DFT results

Task: estimate the r²SCAN+U result for monoclinic NpPb2Tl2O6 (C2/m, monoclinic).
Answer: magnitude of m_s(Np) with SOC 0.96 μ_B and total spin moment (SOC included) 0.95 μB per formula unit

Q: What does HISS give for monoclinic AmCl2 (P2_1/c, monoclinic)?
A: The calculated band gap E_g is 3.13 eV.

Task: estimate the r²SCAN+rVV10 result for tetragonal ZrRb2I4Br2 (I4/mmm, tetragonal).
Answer: CBM effective mass 1.30 m_0

Task: estimate the r²SCAN+U result for orthorhombic TiFe2O5 (Pbcn, orthorhombic).
Answer: calculated direct gap E_g^dir 2.36 eV
Measurements on TiFe2O5 (alloy, Cmcm) find a smallest direct gap of 2.16 eV (diffuse reflectance).

Q: What does r²SCAN+rVV10 give for Pb2GeSbS5 (Cmc21)?
A: The volume is 24.0 A^3/atom.

Q: What does DFT-PBEsol give for hexagonal IrB (P6_3/mmc, hexagonal)?
A: The frequency of the lowest Γ-point optical mode (negative values denote imaginary frequencies) is 163.8 cm^-1.

Task: estimate the r²SCAN+rVV10 result for Fm-3m TiN(100) on Fm-3m NaBr(100), fit 2.
Answer: minimum interfacial distance 2.96 Å and interfacial dipole energy 0.217 eV

Q: What does r²SCAN+rVV10 give for orthorhombic RbSCN (Pnma, orthorhombic)?
A: The average QTAIM charge of Rb is 0.87 e, the average QTAIM charge of C is 0.51 e, the average QTAIM charge of N is -1.45 e and the average QTAIM charge of S is 0.07 e.

Task: estimate the DFT-HSE06 result for orthorhombic PtTa (Cmcm, orthorhombic) (remark: doubtful: it includes the strain energy of another functional's geometry).
Answer: formation energy -0.69 eV per atom

Q: What does DFT-r2SCAN give for trigonal Ru2W3V4 (P-3m1, trigonal)?
A: The n(V 3d) per atom summed over filled states is 3.8, the normalized first moment of the occupied V 3d projected density of states about E_F is -2.40 eV, the n(W 5d) per atom summed over filled states is 5.1, the normalized first moment of the occupied W 5d projected density of states about E_F is -2.90 eV, the n(Ru 4d) per atom summed over filled states is 7.2 and the normalized first moment of the occupied Ru 4d projected density of states about E_F is -3.50 eV.

Task: estimate the DFT-r2SCAN result for triclinic CsAg2Se2O6 (P-1, triclinic).
Answer: magnetization M 0.00 Bohr magnetons per atom

Task: estimate the DFT-r2SCAN result for the Te 3d core level of α-TeO2 (P41212) (reference: NiTe2, in space group 164).
Answer: BE relative to the VBM 574.85 eV, BE shift 2.23 eV, initial-state contribution to the core-level shift 0.32 eV and core-level shift due to final-state effects 1.91 eV